C33, by material and method

tetragonal WSi2 (I4/mmm). Calculations give 530.3 GPa with PBE, 608 GPa with PBE0 and 599 GPa with HSE06. Measurements give 552.3 GPa.

calcite-type NaNO3. Calculations give 33.73 GPa with PET-OMAD-S (machine-learned potential), 31.79 GPa with PBEsol and 41.77 GPa with LDA. In the lab it is 37.4 GPa (soda niter, single crystal, 298 K) and 32.8 GPa (by ultrasonic pulse echo, on a single crystal).

wurtzite CdSe. Calculations give 81.2 GPa with HSE06, 90.68 GPa with LDA and 82.37 GPa with PBEsol. In the lab it is 83.6 GPa (hexagonal).

berlinite (AlPO4) (P3121). Calculations give 88.6 GPa with r2SCAN. Experiment gives 85.8 GPa (berlinite, single crystal).

YNi2B2C (I4/mmm). Calculations give 283 GPa with r2SCAN, 254 GPa with HSE06 and 256 GPa with PBE0. Experiment gives 256.1 GPa (77 K, ultrasonic phase method) and 261 GPa (single crystal, 300 K, resonant ultrasound spectroscopy).

Ti (P6/mmm). Calculations give 248.4 GPa with PBE, 270.6 GPa with r2SCAN and 259.8 GPa with PBEsol. Measurements give 228.4 GPa (300 K, measured polycrystal stiffness).

cinnabar (HgS). Calculations give 42.09 GPa with r2SCAN, 49.05 GPa with rev-vdW-DF2 and 72.23 GPa with LDA. Measurements give 48.6 GPa (α, 300 K) and 50.92 GPa (α (cinnabar), single crystal, constant electric field).

rhombohedral Bi (R-3m). Calculations give 25.3 GPa with r2SCAN, 43.22 GPa with PBEsol and 28.5 GPa with PBE. Measurements give 38.1 GPa (single crystal, 301 K, adiabatic), 38.2 GPa (single crystal, 298 K, adiabatic), 37.9 GPa (290 K, ultrasonic pulse echo overlap) and 37 GPa (trigonal, single crystal, 298 K).

alpha-Mg. Calculations give 69.74 GPa with PBEsol, 76.3 GPa with PBE0 and 66.08 GPa with PBE. Experiment gives 61.5 GPa (hexagonal, single crystal, 298 K, adiabatic).

Bi2Te3 (R-3m). Calculations give 36.05 GPa with PET-MAD-S 1.6+D3(BJ) (machine-learned potential), 52.44 GPa with MACE-MPA-0+D3(BJ) (machine-learned potential) and 56.52 GPa with LDA. In the lab it is 47.7 GPa (280 K, ultrasound), 47.68 GPa (single crystal, 300 K, sound velocity) and 52 GPa (Brillouin scattering near the c axis).

URu2Si2 (I4/mmm). Calculations give 286 GPa with r2SCAN. Measurements give 313 GPa (ThCr2Si2-type body-centered tetragonal, ultrasonic sound velocity) and 307.4 GPa (20 K, resonant ultrasound spectroscopy).